[HSEsol] AlNbZr [P63/mmc, #194]: volume = 18.2 Å³/atom
[MACE-MPA-0 (machine-learned potential)] TaHfBa2O6 [P4/mmm, #123], +1% (110) biaxial strain: volume = 14.7 Å³/atom
[optB86b-vdW] IrEuGe3 [I4mm, #107]: volume = 19.7 Å³/atom
[r²SCAN+rVV10] InAgTeSe [R3m, #160]: volume = 30.8 Å³/atom
[DFT (r2SCAN)] ordered In0.5Al0.5Sb [R3m, #160]: volume = 32.2 Å³/atom
[r²SCAN+rVV10] C6H14N8O4 [P21/c]: volume = 8.4 Å³/atom
[AM05] Nb3Ta4 [P6/mmm, #191]: volume = 18.1 Å³/atom
[DFT (r2SCAN)] antifluorite sodium sulphide [Fm-3m, #225]: volume = 23.0 Å³/atom; vs experiment: volume = 23.39 Å³/atom (diffraction)